| Element | Ionization energy (eV) |
|---|---|
| chlorine (Cl) | 12.97 |
| zinc (Zn) | 9.39 |